zinc blende ZnS, +0.8% biaxial strain in the (001) plane
functional: PBEsol on HSE06 bands + SOC
direction-averaged μ_e at 300 K: 454.1 cm²/Vs
μ_n (∥ strain plane, avg., 300 K): 454.2 cm²/Vs
μ_e,⊥(300 K) along the strain-plane normal: 453.9 cm²/Vs
p-type carrier mobility at 300 K (orientational average): 53.04 cm²/Vs
mean in-plane hole mobility at 300 K (plane of strain): 50.11 cm²/Vs
hole mobility perpendicular to the strained plane at 300 K: 58.90 cm²/Vs
expt.: unstrained ZnS (zincblende, F-43m): electron mobility 0.014 m²/(V s) (293 K); unstrained ZnS (β, zincblende, F-43m): hole mobility 10 cm²/(V s)

Mg2Si [Fm-3m], +3% uniaxial strain along [001]
functional: DFT (LDA)
remark: doubtful: the gap is so narrow that the bands may be crossed or inverted
calculated lowest direct bandgap: 1.627 eV
expt.: unstrained Mg2Si (Fm-3m): smallest direct gap 2.17 eV (roughly, at 77 K, by reflectivity)

beta-PdCu, +2.4% biaxial strain in the (001) plane
functional: DFT-r2SCAN
remark: doubtful
electronic density of states near the Fermi level (within about 0.2 eV): 0.596 states/eV per atom

TiTaW2 [P4mm]
functional: MACE-MPA-0 (machine-learned potential)
E_f: -0.02 eV atom⁻¹

rhombohedral Ba2InSbO6 [R-3]
functional: HSE06@PBE
calculated band gap: 2.56 eV

Ac3NiAs6 [P21/m]
functional: DFT-r2SCAN
volume: 25.4 Å^3/atom

tetragonal Ti2TaAl5 [P4/mmm]
functional: PET-OMAD-S (machine-learned potential)
remark: without LO-TO splitting
maximum zone-center phonon frequency (no LO-TO splitting): 329 cm⁻¹

cubic InB3N4 [P-43m], +1.5% biaxial strain in the (001) plane, other dimensions held
functional: DFT-PBEsol
m_h* (harmonic average over directions): 1.006 m_0
energy difference ΔE with respect to the unstrained lattice: 6.588 meV/atom
average of the two in-plane principal stresses (tension taken as positive): 9.094 GPa

cubic Co2ZrIn [Fm-3m], double counting: fixed, kelvin: 600
functional: PBEsol+DMFT at 600 K with a fixed double counting, paramagnetic
gap in the paramagnetic DMFT spectral function: 0.0 eV
ratio of the DMFT effective mass to the band mass: 2.1
Sommerfeld coefficient γ per formula unit from DMFT: 34.9 mJ/(mol K²)
largest long-lived local moment along one axis in paramagnetic DMFT: 0.5 Bohr magnetons
largest equal-time local moment ⟨m_z²⟩^(1/2) from dynamical mean-field theory (DMFT): 1.49 Bohr magnetons

hexagonal K2NaSb [P6_3/mmc]
functional: BEEF-vdW
calculated smallest valence-to-conduction band separation at the same k-point: 0.39 eV

AgRhO2 [R-3m]
functional: DFT-r2SCAN
mass per unit volume: 8.467 g/cc
mean NN distance: 2.189 angstrom
unit cell dimension a: 3.050 angstrom
length of lattice vector c: 17.73 angstrom
average nearest-neighbor distance at the 6-coordinate Ag site: 2.584 angstrom
expt.: a = 3.069, c = 18.591 Å (powder X-ray diffraction)

orthorhombic Gd3NF6 [Imm2]
functional: DFT-r2SCAN
remark: the magnetic order is undecided
largest local moment: 6.86 Bohr magnetons
volume magnetization μ_0M: 0.62 T
E(lowest non-FM order) − E(FM): -1 meV per magnetic atom